* Mg2RuY2 in I4/mmm, no. 139: r²SCAN+rVV10 transport spin polarisation Pt (negative for minority spin) 0.0 %, √⟨v_F²⟩ 6.20 10⁵ m/s, smallest unscreened plasma frequency for any polarisation direction 4.09 eV, ρ0λ 16.1 10⁻¹⁶ Ω m², product of bulk resistivity and mean free path along the most favourable axis 11.5 10⁻¹⁶ Ω m², ρ × λ (worst-case axis) 20.0 10⁻¹⁶ Ω m²
* ClCuIn2S3 in R-3m, no. 166: DFT-r2SCAN total magnetic moment per atom 0.00 μB per atom
* Ba2Bi2O5 in Pbam: DFT-r2SCAN total magnetic moment per atom 0.00 μB per atom
* InNY3 in Pm-3m, no. 221, (211) facet: DFT-PBE workfunction 2.90 eV
* AlAuHf in F-43m, no. 216: DFT-PBE mass density 10.75 g/cm^3, energy relative to competing phases 37 meV atom⁻¹, crystal binding energy relative to isolated atoms 4.81 eV/atom
* CoAg3 in Pm-3m: DFT-PBE (remark: not the ground state) formation energy per atom 0.36 eV/atom
* Ca3Ir4Sn4 in I-43m, no. 217: DFT-r2SCAN mass density 8.83 g/cm^3, energy relative to competing phases 47 meV atom⁻¹, crystal binding energy relative to isolated atoms 4.90 eV/atom, total DOS at the Fermi energy 0.67 per eV per atom
* I2OTa in C2/m, no. 12: DFT-PBE average volume per atom 31.5 Å³ per atom; vs experiment: volume 26.61 Å³/atom (293 K, diffraction)
* C2HfTa in P-3m1, no. 164: DFT-PBEsol density of states N(E) averaged over approximately EF ± 0.2 eV 0.288 states/eV per atom, Fermi velocity averaged over the Fermi surface 6.095 10⁵ m/s, GH 167.7 GPa, VRH-averaged elastic modulus E 416.5 GPa, C11 502.3 GPa, C12 132.2 GPa; vs experiment: C2HfTa (alloy, Fm-3m): Young's modulus 559.3 GPa
* Hf2Ru3Sb2 in R3m, no. 160: DFT-PBE calculated bandgap 0.46 eV
* CoPTi in Pnma, no. 62: DFT-PBE formation energy per atom -1.16 eV/atom
* NbV5Sn2 in P-4m2: PET-MAD-S 1.6 (machine-learned potential) aggregate shear-wave velocity VS 2.471 km/s, Debye temperature ΘD from the average sound velocity 331.4 K
* Cu2In5 in I4/mmm, no. 139: DFT-r2SCAN calculated bandgap 0.00 eV
* AlAuI4 in I-4, no. 82, (100) facet: HSE06, with the vacuum from r²SCAN+rVV10 surface HSE06-calculated ionization energy (IE) 6.31 eV, surface HSE06 electron affinity 2.89 eV
* negatively charged NV center in diamond with a cap germanium atom at a strain of (−1.48, +0.27, +0.37)%: our DFT code (PBE, 216 sites) axial zero-field splitting 2231 MHz
* ThMnAsN in P4/nmm: r²SCAN+rVV10 total magnetic moment per atom 0.00 μB per atom
* Al2As3B in P3m1, no. 156, neutral Al vacancy defect (Vac_Al) (site 2 of 2), 24-atom cell: DFT-HSE06 (remark: doubtful: the moment doesn't fit the electron count, so bands are partly filled on this k-mesh) calculated energy gap between occupied and unoccupied states 0.000 eV, M_tot per cell 2 Bohr magnetons, maximum atom-resolved spin moment 0.357 Bohr magnetons
* infinite-layer CaCuO2, at 5 GPa: DFT-PBEsol (remark: without LO-TO splitting) highest-frequency Γ mode without LO–TO splitting 632 1/cm; vs experiment: CaCuO2 (infinite-layer, P4/mmm): highest zone-centre phonon 573 cm⁻¹ (film, 300 K, infrared reflectivity)
* kyawthuite (BiSbO4) in C2/c: DFT-HSE06 calculated Eg^dir 4.40 eV, mass density 8.26 g/cm^3, energy relative to competing phases -68 meV atom⁻¹
* OsP4Si2 in Cmc21, no. 36: DFT-r2SCAN average volume per atom 16.4 Å³ per atom
* NPV2 in P63/mmc, no. 194: DFT-r2SCAN total magnetic moment per atom 0.00 μB per atom
* NbNd3O7 in C2221, no. 20: DFT-r2SCAN mass density 6.54 g/cm^3, energy relative to competing phases -15 meV atom⁻¹
* Ag2NiO2 in C2/m, no. 12: DFT-r2SCAN mass density 8.52 g/cm^3, energy relative to competing phases 34 meV atom⁻¹, crystal binding energy relative to isolated atoms 3.82 eV/atom, total DOS at the Fermi energy 0.32 per eV per atom
* 4H-copper in P63/mmc, no. 194, (0001) facet, 18.7 Å film: DFT-PBEsol (remark: doubtful: the k-mesh, or the interpolation on it, may be too coarse) workfunction 4.98 eV; vs experiment: Cu (phase not stated): work function 4.65 eV (polycrystal or average over low-index faces)
* Li3BiZn2O6 in C2/m: DFT-r2SCAN me* 0.49 m0
* InN7Sc6 in R-3m, no. 166, +1.5% biaxial strain in the (0001) plane: PET-MAD-S 1.6 (machine-learned potential) E(ε) − E(0) 7.306 meV atom⁻¹, ⟨σ∥⟩ (tension positive) 6.634 GPa
* TaTc2Zr in Fm-3m, no. 225: DFT-r2SCAN formation energy per atom -0.49 eV/atom
* I4MnTi in P2/m, no. 10, double counting: following, kelvin: 600: PBEsol+DMFT at 600 K, paramagnetic DMFT band gap in the paramagnetic phase 1.0 eV, DMFT long-time local moment along one axis in the paramagnetic state, maximum over sites 4.9 Bohr magnetons, maximum DMFT instantaneous local moment √⟨m_z²⟩ 4.88 Bohr magnetons
* SnGeSeS3 in P1: DFT-PBE calculated minimum direct energy gap 1.774 eV
* GePdSi in I-4m2, no. 119: PET-OMat-S (machine-learned potential) lowest optical phonon frequency at Γ (imaginary shown as negative) -34.07 1/cm
* Pt2IrO4 in P42/mmc: DFT-r2SCAN mass density 12.31 g/cm^3, energy relative to competing phases 105 meV atom⁻¹, crystal binding energy relative to isolated atoms 4.85 eV/atom, total DOS at the Fermi energy 0.55 per eV per atom
* GaP:Mg (N_Mg = 10^17.3 cm⁻³, T_growth = 600 °C, anion share = 0): VASP (PBEsol with hybrid band edges) log10 of the p-type carrier density in 1/cm³ 16.67, log10 of the compensating charge density in e/cm³ 16.87, chemical potential excess over saturation 0.245 eV